With hybrid DFT (HSE06), we obtain for BaPd2F6 (space group I4/mmm) a calculated Eg of 2.61 eV. Calculations on RbNaTlBi (space group R3m) with r²SCAN shifted to the HSE06 gap with spin–orbit coupling yield a refractive index perpendicular to the c axis at 589 nm of 3.24 and a refractive index at 589 nm for light polarized along c of 2.93. With DFT (r2SCAN), we obtain for NpFe4Al8 (space group I4/mmm) a (ρλ)_max (worst transport axis) of 25.4 ×10⁻¹⁶ Ω m² and a spin polarization P of the electric current of -3 %. In experiments on Ta3S2 (Aem2), the volume is 18.05 Å³/atom (diffraction). With DFT (r2SCAN), we obtain for Ta3S2 (space group I4/mmm) a mean atomic volume of 18.1 A^3/atom. With DFT (r2SCAN), we obtain for GaCr3Se5 (space group C2/m) an E_hull of 90 meV/atom, an atomisation energy per atom of 3.59 eV atom⁻¹ and a mass density of 5.15 g/cm³. With DFT (r2SCAN), we obtain for V4CrMn3 (space group P4/mmm) a Cr magnetic moment of 1.78 Bohr magnetons. Calculations on a neutral vacancy on the N sublattice (v_N) (site 3 of 5) in Zr5V2C2N5 (space group P1) (cell size N_atoms = 28) with DFT (LDA) (remark: doubtful: the cells may differ in a second way, such as a distortion that only some of them made, so their differences needn't come from the stated change) yield a DOS near EF (about ±0.4 eV) of 0.383 states/eV per atom. In the lab, Pd3Sn (Pm-3m) shows a volume of 15.71 Å³/atom (diffraction). Calculations on Pd3Sn (space group Pmmn) with DFT (r2SCAN) yield a mean atomic volume of 16.1 A^3/atom. Calculations on cubic PbTiO3(100) on ThOS(001) with r²SCAN+rVV10 with HSE06 band edges yield a valence band lineup (PbTiO3 measured from ThOS) of 1.09 eV and a conduction band lineup (PbTiO3 measured from ThOS) of 1.95 eV. Calculations on ZnSc4P4S (space group R3m) with vdW-DF-C09 (remark: doubtful: it includes the strain energy of another functional's geometry) yield a formation energy per atom of -0.92 eV atom⁻¹. With DFT (PBEsol), we obtain for Ca3GeO5 (space group P-43m) (same cell size and shape as Sr3GeO5) a conduction-band effective mass of 0.39 m₀. With DFT (r2SCAN), we obtain for Ti2CrAu (space group P4/mmm) a magnitude of CQ(Cr) of 15.9 MHz and a position of the highest-frequency peak in the chromium NQR spectrum of 7.94 MHz.